DFT results

When Cu₂CdSnTe₄ (space group Aem2, #39) is calculated with r2SCAN, the volume is 30 Å³/atom.
We ran PBEsol on AuGa₅ (space group P-62m, #189) and found that its volume is 18 Å³/atom.
We ran r2SCAN on ScTa4C4 (space group I4/m) and found that its volume is 13 Å³/atom.
When Y₂ScS₃ (space group P6₃/mmc, #194) is calculated with r2SCAN, the volume is 20 Å³/atom.
We ran r2SCAN on MnCoB (space group Pmma, #51) and found that its volume is 9 Å³/atom.
When Ni₉Ge₂Si (space group P-3m1, #164) is calculated with r2SCAN, the volume is 11 Å³/atom.
We ran r²SCAN+rVV10 on C₉H₂₀Br₅N (space group I-4, #82) and found that its volume is 11 Å³/atom. In experiments on it, the volume is 11.64 Å³/atom (123 K, diffraction).
We ran r2SCAN on SrP₃ (space group C2/m, #12) and found that its volume is 23 Å³/atom.
When cubic La2O3 (space group Ia-3) is calculated with PBE, the volume is 19 Å³/atom. When it is measured, the volume is 18.62 Å³/atom (diffraction).
When LiHfRhSi (space group F-43m, #216) is calculated with PBEsol, the volume is 14 Å³/atom.
We ran r²SCAN-L on BeZn₃S₄ (space group Amm2, #38) and found that its volume is 18 Å³/atom.
We ran r2SCAN on Sr₂Pt₄Zn₃Al (space group P-4m2, #115) and found that its volume is 19 Å³/atom.
We ran r2SCAN on Hf3GeO8 (space group I-42m) and found that its volume is 11 Å³/atom.
When PNO (space group P3₂, #145) is calculated with PET-OMAD-S (machine-learned potential), the volume is 11 Å³/atom.
We ran r²SCAN+D4 on MgHg2Zn3S6 (space group P3m1) (at 1.5 GPa) and found that its volume is 21 Å³/atom.
We ran PBEsol on IrNiSi (space group P4/nmm) and found that its volume is 12 Å³/atom.
We ran PBEsol+U on Zn₄SSe₃ (space group P-43m, #215) and found that its volume is 22 Å³/atom.
When YbGa₆ (space group P4/nbm, #125) is calculated with r2SCAN, the volume is 19 Å³/atom.
When Cs₂NaBiCl₆ (space group Fm-3m, #225) is calculated with r²SCAN-L, the volume is 32 Å³/atom. Experiment gives Cs2NaBiCl6 (Fm-3m) a volume of 31.87 Å³/atom (298 K, diffraction).
We ran r2SCAN on AlSi2ON3 (space group P21/m) and found that its volume is 11 Å³/atom.
We ran r2SCAN on Sc8NiCu2 (space group C2/m) and found that its volume is 20 Å³/atom.
We ran r2SCAN on V₃AuB₅ (space group P-3m1, #164) and found that its volume is 9 Å³/atom.
When Ru₃O₄ (space group P2₁/c, #14) is calculated with r2SCAN, the volume is 11 Å³/atom.
We ran r2SCAN on Sc2NbB6 (space group P6/mmm) and found that its volume is 10 Å³/atom.
We ran r2SCAN on NdPtSi (space group I4₁md, #109) and found that its volume is 21 Å³/atom.
We ran PBEsol on MgCd₂HgTe₄ (space group Pm, #6) and found that its volume is 34 Å³/atom.
We ran SevenNet-l3i5 (machine-learned potential) on Ta₂NbGa₂ (space group P4/mbm, #127) and found that its volume is 17 Å³/atom.
When a randomly substituted solid solution of Hg₀.₂₅Mn₀.₇₅Se (space group F-43m, #216) is calculated with r²SCAN+rVV10, the volume is 26 Å³/atom.
When Ga₂Al₄N₃P₃ (space group P3m1, #156) is calculated with PET-MAD-S 1.6 (machine-learned potential), the volume is 15 Å³/atom.
We ran AM05 on FeMg₆Ge₂ (space group P-62m, #189) and found that its volume is 19 Å³/atom.
When MgNb₂O₄ (space group Pbcn, #60) is calculated with PBEsol, the volume is 11 Å³/atom.
We ran MS2 on YScRh₂Te₂ (space group P-4m2, #115) and found that its volume is 21 Å³/atom.